First-principles data

YFeO3 (110)/NiTiO3 (10-11) heterointerface / r2SCAN+rVV10 with HSE06 band edges / valence band lineup (YFeO3 measured from NiTiO3): 0.73 eV / conduction band lineup (YFeO3 measured from NiTiO3): 0.20 eV
MnScCr2Se6 in R3 / r²SCAN (remark: metallic, and in good metals electrons carry most of the heat) / bulk/shear modulus ratio: 2.48 / P-wave velocity V_P: 4.63 km/s / transverse speed of sound: 2.37 km/s / Debye-averaged speed of sound: 2.66 km/s / Debye temperature T_D: 285 K / κ_ph,min: 0.68 W/m·K
Cu4TiAs2P2 in R-3m, No. 166 / r2SCAN+rVV10 / formation energy from the elements: -0.22 eV atom⁻¹
Pr2O2Se in P-3m1 / r²SCAN / V/N: 20.1 Å3/atom; vs experimental value: volume 19.57 Å³/atom (diffraction)
C10H14CoN4O8 in P-1, No. 2 / r2SCAN+rVV10 / ΔE_hull: 157 meV atom⁻¹ / cohesive energy E_c: 4.80 eV atom⁻¹ / calculated density: 1.89 g/cm^3
Ca2GeSiN4 in I-4, No. 82 / r²SCAN / theoretical bandgap energy: 4.31 eV
Zn2Ag4Y3 in C2/m, No. 12 / r²SCAN / minimum Ag–Zn interatomic distance: 2.61 Å / minimum Y–Ag interatomic distance: 3.09 Å
Tm3PrS6 in P21/m, No. 11 / r²SCAN / formation energy from the elements: -2.42 eV atom⁻¹
YCuGe in P63mc, No. 186 / AM05 / electronic DOS in a window of about ±0.2 eV centered on the Fermi energy: 0.204 states/eV per atom
OsNi3Pm2Ge4 in P-4m2, No. 115 / r²SCAN / formation energy from the elements: -0.66 eV atom⁻¹
Rh4SbAs3 in Pm, No. 6 / HSE / theoretical bandgap energy: 0.00 eV
Zr6Ge2B in P-62m / GGA-PBEsol / B_0: 134 GPa